Calculated properties

According to HSE06, Sn4GeSiC2 (Pm) (at 2 GPa) has an electronic density of states near the Fermi level (within about 0.2 eV) of 0.135 states/eV per atom.

According to r2SCAN, hexagonal Ti4AgC3 (#194) has an imaginary dielectric function ε2 (interband only) at 0.5 eV of 65, an imaginary dielectric function ε2 (interband only) at 0.75 eV of 38, an imaginary dielectric function ε2 (interband only) at 1 eV of 46, an imaginary dielectric function ε2 (interband only) at 1.25 eV of 32, an imaginary dielectric function ε2 (interband only) at 1.5 eV of 23 and an imaginary dielectric function ε2 (interband only) at 2 eV of 16.

According to r2SCAN, DyZnAl (P63/mmc) has an average net Bader charge per Dy atom of 1.42 e, an average net Bader charge per Zn atom of -1.45 e and an average net Bader charge per Al atom of 0.03 e.

According to r²SCAN+U, orthorhombic Cu2InF6 (#58) has an atomic volume of 13.6 Å^3/atom.

At the r2SCAN level, tetragonal Mg3Au4In (#123) shows a nearest-neighbour bond length d(Mg–Au) of 2.82 Å and a nearest-neighbour bond length d(Au–In) of 2.91 Å.

At the r2SCAN level, La5InSn3 (P63/mcm) shows a magnetic moment on the indium atom of 0.13 Bohr magnetons and a magnetic moment on the tin atom of -0.05 Bohr magnetons.

According to r²SCAN with HSE06 band edges, the Cl_O defect in orthorhombic Bi2O2(SeO4) (#68) (Wyckoff site 8h, x = 0.25, y = 0, z = 0.01, in equilibrium with the competing phases the compound would decompose into) has a ΔHf (EF = E_VBM + Eg/2) of 2.40 eV.

According to PBEsol, tetragonal YScIn2N4(110) (#99) (slab thickness = 4.7 Å) has a specific surface energy of 0.94 J/m2.

According to r²SCAN+rVV10, amorphous 69.5Al2O3-30.5ZrO2 (mol%) (remark: a learned potential made the glass) has a dens. of 3.77 g/cm³.

According to r2SCAN, orthorhombic SrCu2OSe (#63) has a size of the Cu NMR quadrupolar coupling CQ of 22.1 MHz, a highest Cu NQR frequency of 11.2 MHz, a principal EFG component Vzz at the O site of 8.17 ×10²¹ V/m², an EFG asymmetry parameter η at the O site of 0.18, a size of the O NMR quadrupolar coupling CQ of 5.06 MHz and a highest O NQR frequency of 1.51 MHz.

According to HSE06, monoclinic HfMoSb4(010) (#8) (slab thickness = 9.0 Å) has a vacuum work function of 4.35 eV.

At the PBEsol+D3(BJ) level, rutile MgF2 (#136) shows an atomic volume of 11.0 Å^3/atom. As measured, it has a volume of 10.88 Å³/atom (diffraction).

At the r2SCAN level, Sc5Ni4Ir (P4/mmm) shows a width of the hyperbolic frequency range of 0.00 eV and a mean imaginary part of the interband dielectric function from 800 to 2500 nm of 22.

At the LDA level, a 2D form of trigonal ScTeI (#156) (4-layer stack) (remark: doubtful) shows a vacuum work function of 4.09 eV.

According to r2SCAN, NaGaGeO4 (Pna21) has an atomic volume of 14.2 Å^3/atom.

According to r2SCAN, cubic La3TlC (#221) has a R(450 nm) of 46 %, a R(550 nm) of 48 %, a R(633 nm) of 52 % and a R(650 nm) of 52 %.

According to r2SCAN, tetragonal Nb3Ru4Zn (#139) has a density of states at the Fermi level of 0.43 per eV per atom.

At the r²SCAN with the gap of HSE06, with independent particles level, protoenstatite (MgSiO3) shows a film extinction coefficient at 193 nm of 0.00 and an optical constant n of the film at a wavelength of 193 nm of 1.76.

At the r²SCAN+rVV10 level, the (110) surface of CuBe2AlTe4 (Pmn21) shows a specific surface energy of 0.42 J/m2.

According to r2SCAN, trigonal Sn2C (#156) has an atomic volume of 28.2 Å^3/atom.

According to r²SCAN+rVV10, rhombohedral KPt2Se3 (#166) has a K 3p PDOS per atom integrated over occupied states of 6.0, an occupied K 3p band center relative to the valence band maximum of -13.85 eV, a Pt 5d PDOS per atom integrated over occupied states of 8.7, an occupied Pt 5d band center relative to the valence band maximum of -2.71 eV, a Se 4p PDOS per atom integrated over occupied states of 4.5 and an occupied Se 4p band center relative to the valence band maximum of -3.16 eV.

According to SevenNet-l3i5 (machine-learned potential), tetragonal Rb2MgGeO4 (#82) has a stiffness matrix element C44 of 26.29 GPa, an ω_max(Γ) of the simulation cell of 756.9 cm-1, a Poisson's ratio (Voigt–Reuss–Hill average) of 0.315, a polycrystalline longitudinal sound velocity of 4.623 km/s, a polycrystalline shear wave velocity of 2.404 km/s and a Debye temperature from elastic constants of 309.2 K.

At the r²SCAN+rVV10 level, monoclinic YAtBr2 (#12) shows an average net Bader charge per Y atom of 2.03 e, an average net Bader charge per At atom of -0.60 e and an average net Bader charge per Br atom of -0.71 e.

At the r²SCAN with HSE06 band edges level, O vacancy in Na2HgO2 (I4/mmm) (in the growth that favours it most) (remark: further charges may be stable) shows a defect formation energy of the +1 charge state for EF at the valence band edge of -0.79 eV and a defect formation energy of the 0 charge state for EF at the valence band edge of 0.34 eV.

According to r2SCAN, monoclinic KPrPdO3 (#12) has an O 2p PDOS per atom integrated over occupied states of 5.0 and an occupied O 2p band center relative to the valence band maximum of -2.80 eV.

At the r2SCAN level, tetragonal ZrPd6Zn (#123) shows a C_abs/V of a small sphere in water (400–700 nm) of 9.3 μm²/μm³ and a C_abs/V of a small sphere in water (700–1350 nm) of 4.8 μm²/μm³.

According to r2SCAN, hexagonal Hf4SnC2Te (#187) has an incompressibility of 147 GPa.

According to r2SCAN, jacutingaite (HgPt2Se3) has a R(450 nm) of 44 %, a R(550 nm) of 48 %, a R(633 nm) of 48 % and a R(650 nm) of 46 %.

According to r²SCAN+rVV10, orthorhombic SiTe3 (#62) (remark: has imaginary modes; may be too low, without LO-TO splitting) has a maximum phonon frequency of 386 cm-1.

According to r2SCAN, KZn3InSe5 (P212121) has a magnetic moment per atom of 0.00 μ_B/atom.

According to r2SCAN, cubic K4AgMg3F12 (#229) has a saturation magnetic polarisation Js of 0.043 T.

At the r2SCAN level, tetragonal YHf2Ir3 (#123) shows an imaginary dielectric function ε2 (interband only) at 3 eV of 12 and an imaginary dielectric function ε2 (interband only) at 5 eV of 15.